Task: estimate the r²SCAN with HSE06 band edges result for nickel replacing germanium in GeO5Sr3 in P4/ncc (optimal growth conditions for forming the defect) (remark: further charges may be stable).
Answer: formation energy with Fermi level at valence band top (charge 0) 0.96 eV, formation energy with Fermi level at valence band top (charge -1) 2.09 eV, formation energy with Fermi level at valence band top (charge -2) 5.13 eV, formation energy with Fermi level at valence band top (charge -3) 9.74 eV and formation energy with Fermi level at valence band top (charge -4) 15.17 eV

Task: estimate the DFT-r2SCAN result for the (201) surface of Mn2AlB2 (manganese aluminum boride) in P4/mbm (B-terminated, with Mn beneath).
Answer: surface energy 2.17 J/m2

Task: estimate the DFT-r2SCAN result for Rb3CuO3 in P-1.
Answer: field gradient Vzz (Cu) -7.95 ×10²¹ V/m², field gradient's asymmetry (Cu) 0.13, quadrupole coupling size (Cu) 42.3 MHz and highest NQR line (Cu) 21.2 MHz

Measurements on unstrained GeO2 (P42/mnm) find a volume of 9.26 Å³/atom (diffraction).
Task: estimate the LAK result for α-PbO2-type GeO2 in Pbcn (-0.75% equibiaxial strain in (001)).
Answer: volume 9.2 Å³/atom

Q: What does r²SCAN+U give for Cr3Li3Mg2O16Si4 in C2/m?
A: The formation energy is -2.73 eV/atom.

Task: estimate the DFT-r2SCAN result for CoNiSi4 (cobalt nickel silicide) in R-3m.
Answer: magnetic moment 0.00 μB/atom

Task: estimate the DFT-r2SCAN result for CoIr2Ge4 (cobalt iridium germanide) in C2/m.
Answer: absorption of a small sphere in water (400 to 700 nm) 11 μm²/μm³ and absorption of a small sphere in water (700 to 1350 nm) 5.7 μm²/μm³

Task: estimate the DFT-r2SCAN result for the Sc-Zr-Cu compound ScZr2Cu in Immm.
Answer: permittivity at 633 nm (ε1) -3.8 and permittivity at 633 nm (ε2) 20